Measurements on Lu2V2O7 (Fd-3m) find an ordered moment of 0.95 μB (powder, for V, 5 K, SQUID saturation moment per V). With HSE06, we obtain for Lu₂V₂O₇ (P1) a maximum absolute site-projected moment within V spheres of 1.34 μB.
With HSE06, we obtain for Ac₂TeSF₂ (P3̄m1) a calculated minimum direct band gap of 2.33 eV, a calculated band gap with SOC of 2.02 eV and a calculated E_g^dir (with SOC) of 2.02 eV.
Calculations on germanium-antimony-selenium-sulfur glass (14 at.% Ge, 20 at.% Sb, 50 at.% Se and 16 at.% S) with r²SCAN+rVV10 (remark: a learned potential made the glass) yield a mean Born effective charge (BEC) on germanium atoms of 2.58 e, a mean Born effective charge (BEC) on sulfur atoms of -1.74 e, a mean Born effective charge (BEC) on antimony atoms of 2.77 e and a mean Born effective charge (BEC) on selenium atoms of -1.31 e.
With r2SCAN, we obtain for ScHfZn (I4mm) a volume of 19.9 A^3/atom.
With r2SCAN, we obtain for Ba2NdBiO6 (C2/m) a nearest-neighbour Bi–O distance of 2.11 Å, a nearest-neighbour Nd–O distance of 2.33 Å and a nearest-neighbour Ba–O distance of 2.71 Å.
Calculations on SrPt2Zn2 (P4/nmm) with r2SCAN yield an EFG tensor eigenvalue V_zz for Sr of 0.43 ×10²¹ V/m², a η of the EFG at Sr of 0.00, an unsigned quadrupole coupling constant (QCC) of Sr of 3.17 MHz and a highest pure quadrupole resonance frequency of strontium of 0.528 MHz.
With r2SCAN, we obtain for EuCo₂Si₂ (I4/mmm) a partial DOS of Eu 5d states at E_F per eV and Eu atom of 0.35, a partial DOS of Eu 4f states at E_F per eV and Eu atom of 1.53, a partial DOS of Co 3d states at E_F per eV and Co atom of 0.47 and a partial DOS of Si 3p states at E_F per eV and Si atom of 0.19.
With r2SCAN, we obtain for ordered NaIn₀.₅Al₀.₅F₃ (R3) an EFG tensor eigenvalue V_zz for In of 2.94 ×10²¹ V/m², a η of the EFG at In of 0.00, an unsigned quadrupole coupling constant (QCC) of In of 54.8 MHz, a highest pure quadrupole resonance frequency of indium of 9.13 MHz, an EFG tensor eigenvalue V_zz for Al of 0.25 ×10²¹ V/m² and a η of the EFG at Al of 0.00.
With HSE06, we obtain for Ti₂N₂S (P3̄m1) a calculated VBM–CBM gap of 0.30 eV.
Calculations on a self-trapped electron in yttrium orthoaluminate (YAlO₃) (Pnma) with r2SCAN yield a self-trapping energy of 0.43 eV, an energy level below the conduction band minimum of 1.48 eV, a structural distortion energy ΔE_dist of 1.05 eV and a barrier height for site-to-site hopping of 0.07 eV.
Calculations on ZrRuC (P-62m) with r2SCAN yield a partial DOS of Zr 4d states at E_F per eV and Zr atom of 0.44, a partial DOS of Ru 4d states at E_F per eV and Ru atom of 0.68 and a partial DOS of C 2p states at E_F per eV and C atom of 0.14.
Calculations on LiMo₂N₃ (P6₃/mmc) with r2SCAN yield a volume of 9.6 A^3/atom.
With r2SCAN, we obtain for Fe3Ni12Zn (Im-3m) a net magnetization of 1.07 μ_B/atom.
Calculations on SrPtGe₂ (R3̄m) with LDA yield an average DOS within approximately ±0.2 eV of the Fermi level of 0.311 states/eV per atom and a mean Fermi velocity ⟨v_F⟩ of 7.054 10⁵ m/s.
Calculations on Hf₄AuC₂ (Cmcm) with r2SCAN yield a R at λ = 450 nm of 38 %, a R at λ = 550 nm of 39 %, a R at λ = 633 nm of 49 % and a R at λ = 650 nm of 50 %.
With GAM, we obtain for a neutral vacant In site (Va(In)) in Cu₆InSi (Pmm2) (32-site supercell, all Δμ = 0 relative to the elemental phases) (remark: doubtful: it includes the strain energy of another functional's geometry) an E_f of 1.64 eV.
With r2SCAN, we obtain for Ni₃Zn₂Al₂ (R3̄m) a free-carrier plasma frequency of 5.79 eV, an rms Fermi velocity ⟨v_F²⟩^(1/2) of 7.58 ×10⁵ m/s, a ρλ of 11.4 ×10⁻¹⁶ Ω m², a minimum unscreened plasma frequency of 5.19 eV, a maximum Drude plasma frequency of 6.07 eV and a ρ_0λ along the best axis of 10.2 ×10⁻¹⁶ Ω m².
Calculations on Te on I's site in Rb3Tl2I5 (C2/m) (site 2c at 0 0 0.5) with r²SCAN+rVV10 with HSE06 band edges yield a no. of unpaired electrons for defect charge 0 of 1 and a no. of unpaired electrons for defect charge -1 of 0.00.
With r2SCAN, we obtain for the 121Sb Mössbauer spectrum of RhSbSe3 (Pnma) an isomer shift at Sb nuclei (InSb standard) of -5.14 mm/s, a Sb quadrupole coupling constant of 9.85 mm/s, an EFG tensor eigenvalue V_zz for Sb of -22.5 ×10²¹ V/m² and a η of the EFG at Sb of 0.15.
With r2SCAN, we obtain for Sr₂CuO₂F (R3̄m) an E above hull of 92 meV per atom, a cohesive energy of 4.96 eV atom⁻¹ and a crystallographic density D_x of 4.39 g cm⁻³.
With PBEsol, we obtain for ordered Ba₁.₅Ca₀.₅Mg (P4/mmm) an average DOS within approximately ±0.4 eV of the Fermi level of 1.159 states/eV per atom.
With PBEsol, we obtain for Ga2Te5 (I4/m) (+0.75% uniaxial strain along [100]) an E_strain of 0.135 meV per atom and a uniaxial stress (tension positive) of 0.338 GPa.
With r2SCAN, we obtain for PtInSb (F-43m) a lightness (L*) of 75, an a* value of -1, a b* of -9 and a chroma C* of 9.
With r2SCAN, we obtain for FeGa2Sn (P-421m) (remark: the magnetic order is undecided) a maximum local magnetic moment of 2.41 μB, a magnetisation μ_0M of 0.19 T and an unsigned degree of spin polarisation at E_F of 13 %.
With HSE06, we obtain for Sc-site Zr (Zr(Sc)) in cubic scandium oxide (Ia3̄) (position 8a, x/a = 0, y/b = 0, z/c = 0) a (1+/0) CTL above the VBM of 5.09 eV, a donor ionization energy (1+/0) of 0.62 eV, an acceptor ionization energy (0/1−) of 5.27 eV and a (0/1−) CTL below the CBM of 0.44 eV.
With r²SCAN+SOC, we obtain for CaIrPtSiGe (Pmm2) (m/n superlattice, m = 1, n = 1) an average DOS within approximately ±0.4 eV of the Fermi level of 0.347 states/eV per atom.
Experiment gives CO2 (Pa-3) at ambient pressure a volume of 14.82 Å³/atom (150 K, diffraction). With r²SCAN+D3(BJ)-ATM, we obtain for carbon dioxide (CO₂) (Pbcn) (under 6 GPa pressure) a volume of 10.9 A^3/atom.
Calculations on BiSbAs (C2/m) with r²SCAN+rVV10 yield a free-carrier plasma frequency of 2.13 eV, an rms Fermi velocity ⟨v_F²⟩^(1/2) of 6.88 ×10⁵ m/s, a ρλ of 77.8 ×10⁻¹⁶ Ω m², a minimum unscreened plasma frequency of 2.01 eV, a maximum Drude plasma frequency of 2.31 eV and a ρ_0λ along the best axis of 67.2 ×10⁻¹⁶ Ω m².
With HSE06 + spin-orbit coupling, we obtain for electrons in Ag₂Bi₂O₂SeS (P4mm) a 300 K Seebeck coefficient when doped to 1e+18 carriers per cubic centimeter of -320 μV K⁻¹, a 300 K Seebeck coefficient when doped to 1e+19 carriers per cubic centimeter of -143 μV K⁻¹ and a 300 K Seebeck coefficient when doped to 1e+20 carriers per cubic centimeter of -54 μV K⁻¹.
With r²SCAN with HSE06 band edges, we obtain for F on O's site in K2(OH)Br (P21/m) (in the growth that favours it most) a defect formation energy ΔH_D,q (q = 0, E_F = E_V) of 3.26 eV and a defect formation energy ΔH_D,q (q = -1, E_F = E_V) of 6.73 eV.
With r2SCAN, we obtain for NbPd₄Au (C2/m) a R at λ = 450 nm of 62 %, a R at λ = 550 nm of 58 %, a R at λ = 633 nm of 60 % and a R at λ = 650 nm of 60 %.
With r2SCAN, we obtain for MgAuGa₃ (P2₁/m) a D(E_F) with spin-orbit interaction of 0.26 per eV per atom.